DFT results

MgGe(SO4)3 (space group R3c) | r²SCAN | elastic constant (C11): 112 GPa | elastic constant (C12): 31.5 GPa | elastic constant (C13): 88.0 GPa | elastic constant (C33): 154 GPa | elastic constant (C44): 60.7 GPa | elastic constant (C14): -16.4 GPa
Au$_{3}$Sb$_{2}$F$_{18}$ (space group P2$_{1}$/c) | r²SCAN+rVV10 shifted to the HSE06 gap | calculated onset above band gap: 0.00 eV | onset of direct absorption at 10 per μm: 2.70 eV | direct absorption at 589 nm: 0.00 per μm | efficiency of an ideal solar cell 0.5 μm thick by direct absorption: 4.7 %
Ga$_{3}$AlP$_{4}$ (space group I$\bar{4}$2m), Si$_{\mathrm{Ga}}$ center, Wyck. 2a, frac. coords. 0 0 0 | HSE06 | transition level above valence band (+1/0): 2.24 eV | transition level below conduction band (+1/0): 0.04 eV
SbOCl (space group P4/nmm) | BLYP+D3 | volume: 19 Å³/atom [measured: SbOCl (P21/c): volume 22.66 Å³/atom (diffraction)]